crystal, space group, system, theory, remark, result, experimental value
RuP2, Cmc21, -, DFT-PBE, -, mean atomic volume 14.4 Å^3/atom, RuP2 (Pnnm): volume 14.42 Å³/atom (diffraction)
antifluorite K2PtCl6, -, -, r²SCAN+rVV10, -, net spin moment 0.00 μB/atom, -
orthorhombic Ag2SiO3, Cmcm, -, DFT-PBEsol, -, frequency of the lowest Γ-point optical mode (negative values denote imaginary frequencies) 17.15 cm⁻¹, -
Li7Cr2O6F3, C2/m, -, DFT-r2SCAN, -, maximum on-site magnetic moment 1.64 μ_B; magnetization 0.00 T; energy gain of the FM state over the most stable alternative spin configuration -11 meV per magnetic atom, -
triclinic Na2As2SeS3, P1, wavelength: 1550, "crystal optics for second-harmonic generation (r²SCAN's bands, shifted to HSE06's gap)", -, "Poynting-vector walk-off ρ (optimal PM direction, λ = 1550 nm) 11.5 °; birefringence at a wavelength of 1550 nm 0.547; short-wavelength phase-matching limit of the SHG output 651 nm", -
ScNbN2Br2, Pmm2, "sheet, 2 layers", DFT (LDA), -, cleavage energy E_cl 0.30 J m⁻², -
Ag2CuSn, I-4m2, -, DFT-r2SCAN, -, density of states within about 0.2 eV of the Fermi energy 0.243 states/eV per atom; G_H 19.58 GPa; modulus of elasticity (Hill average) 55.02 GPa; single-crystal elastic constant C11 113.1 GPa; single-crystal elastic constant C12 79.33 GPa; single-crystal elastic constant C13 92.90 GPa, -
tetragonal potassium copper selenide (KCu2Se2), I4/mmm, -, rev-vdW-DF2, -, net spin moment 0.00 μB/atom, -
VO2, Pca21, -, r²SCAN+U, -, theoretical E_g (direct) 0.71 eV, -
triclinic KGaTeO5, P-1, -, DFT-r2SCAN, -, theoretical E_g (direct) 3.39 eV, -
cubic Ni-Hg compound NiHg4, Im-3m, spin polarisation off, r²SCAN+rVV10, -, mean atomic volume 21.9 Å^3/atom, -
orthorhombic BaErO2F, Pnma, -, DFT-r2SCAN, 4f levels left out, theoretical band gap 3.50 eV, -
trigonal lead tin selenide (Pb2SnSe3), P-3m1, "neutral lead vacancy, 24 atoms per supercell, pure elements as reference", DFT (LDA), doubtful: it includes the strain energy of another functional's geometry, ΔE_f 1.63 eV, -
rhombohedral beryllium zinc selenide (BeZnSe2), R3m, biaxially strained by +1% in the (0001) plane, DFT-PBEsol, -, out-of-plane strain ε_⊥ for the (0001) orientation -0.527 %, -
"SnS, doped with 10^18.75 cm⁻³ Na, grown at 350 °C with anion share 1", -, -, VASP (PBEsol with hybrid band edges), -, log₁₀(p/cm⁻³) 18.84; acceptor energy level 0.00140 eV; supersaturation expressed as a chemical potential difference -0.291 eV, -
monoclinic Ga12P10Se2S, P2_1, -, DFT-r2SCAN, -, mean atomic volume 21.0 Å^3/atom, -